DFT results

Within DFT (r2SCAN), YVNi2Sn2 (Pmn21, #31) is found to have a volume of 18.8 Å³ per atom. Within WC, K2SrSnS4 (I-42m, #121) (-3% (001) biaxial strain) is found to have a volume of 24.7 Å³ per atom. Within DFT (r2SCAN), ordered Na0.5Li1.5RhO3 (C2/m, #12) is found to have a volume of 9.5 Å³ per atom. Within hybrid DFT (HSE06), L12 TaCo3 (Pm-3m, #221) (+1.6% (111) biaxial strain) is found to have a volume of 11.8 Å³ per atom. Experiment gives unstrained TaCo3 (Pm-3m) a volume of 12.36 Å³/atom (diffraction).